DFT results

orthorhombic In2Ga2N3As [#25] | HSE06 | average volume per atom: 15.8 A^3/atom
orthorhombic Cu2S (copper(I) sulfide) [#63] | r2SCAN | average volume per atom: 16.3 A^3/atom [measured: Cu2S (P43212): volume = 15.02 Å³/atom (diffraction)]